1. AsIn4P3 in Pmm2: PET-OMat-S (machine-learned potential) volume 27.2 Å³ per atom
2. FeIr2Zn in P4/mmm, +2% biaxial strain in the (001) plane: DFT-PBEsol volume 13.3 Å³ per atom
3. AlBP2 in R3m, -1% uniaxial strain along [0001]: DFT-PBEsol volume 15.7 Å³ per atom
4. La2AlPb in Amm2: DFT-HSE06 volume 31.6 Å³ per atom
5. I2Se2Zr in C2/m, +1% biaxial strain in the (001) plane: r²SCAN+D3(BJ) volume 33.2 Å³ per atom
6. half-Heusler HfPdSn in F-43m: PET-OMATPES (a learned potential that was trained on r²SCAN), at its own relaxed structure and not DFT's volume 21.0 Å³ per atom; vs experimental value: volume = 20.83 Å³/atom (diffraction)
7. BaMg3GeN4 in I4/m: DFT-r2SCAN volume 13.6 Å³ per atom
8. In7Sn2 in P-31m: DFT-r2SCAN volume 26.5 Å³ per atom
9. AsNiSb in Pbca: DFT-r2SCAN volume 18.4 Å³ per atom
10. F64GeSi15 in P-43m: rev-vdW-DF2 volume 16.1 Å³ per atom
11. Rh2SbY in P2_1/m: DFT-r2SCAN volume 18.9 Å³ per atom
12. Fe2MgO3 in Immm: r²SCAN+rVV10 volume 9.5 Å³ per atom
13. GaAlAsSb in P3m1: PET-OMAD-S (machine-learned potential) volume 25.9 Å³ per atom
14. AsFO in Pna2_1: r²SCAN+rVV10 volume 16.2 Å³ per atom
15. CrGeIn2Se6 in C2/c: r²SCAN+rVV10 volume 24.7 Å³ per atom
16. MoSeTe in P6_3/mmc, disordered solid solution: r²SCAN+rVV10 volume 23.4 Å³ per atom
17. C32H28Br2N8O2 in P-1: r²SCAN+rVV10 volume 10.5 Å³ per atom
18. BiPt2Y5 in I4/mcm: DFT-r2SCAN volume 26.2 Å³ per atom
19. V2O3 in C2/c: r²SCAN+U volume 10.1 Å³ per atom; vs experimental value: volume = 10.01 Å³/atom (diffraction)
20. RuTa2 in P4/mmm: SevenNet-l3i5 (machine-learned potential) volume 16.8 Å³ per atom
21. MgNa2Te4Zr in P2/m: r²SCAN+rVV10 volume 28.6 Å³ per atom
22. Mn3ZnGa2 in P4/mmm: DFT-r2SCAN volume 14.1 Å³ per atom
23. AgKO2 in Pmmm, -1% biaxial strain in the (001) plane: AM05 volume 16.1 Å³ per atom
24. AgFe2Mo3O12 in P-1: r²SCAN+U volume 14.3 Å³ per atom